L10 NiPt (P4/mmm), +1.5% shear strain between [001] and [100] | r2SCAN | density of states within about 0.2 eV of the Fermi energy 0.998 states/eV per atom | Fermi-surface average of v$_{F}$ 4.106 10⁵ m/s | degree of spin polarisation around E$_{F}$ -62.10 % | maximum spin magnetic moment on a single atom 0.948 Bohr magnetons | strain energy per atom 1.261 meV per atom | τ 2.054 GPa [expt.: unstrained Ni0.5Pt0.5 (alloy, Fm-3m): ordered moment 0.28 μB (for Ni, magnetic diffuse neutron scattering)]
RuCu$_{4}$Zn$_{5}$ (Pmmm, #47) | r2SCAN | C11 190 GPa | C12 145 GPa | C13 107 GPa | C22 148 GPa | C23 138 GPa | C33 190 GPa
Sc$_{3}$CS$_{2}$ (C2/m, #12) | r2SCAN | bare Drude plasma energy 4.00 eV | minimum unscreened plasma energy over polarizations 3.42 eV | first (lowest) plasmon energy 1.42 eV | spectral width of the transmission window above the plasmon 0.00 eV | solar energy absorption of an opaque layer 62 % | visible transmittance T$_{vis}$ at a film thickness of 10 nm 58 %
Sr$_{6}$Bi$_{3}$O(110) slab (Cmc2$_{1}$, #36) | r2SCAN+rVV10 | surface energy per unit area 0.54 J/m2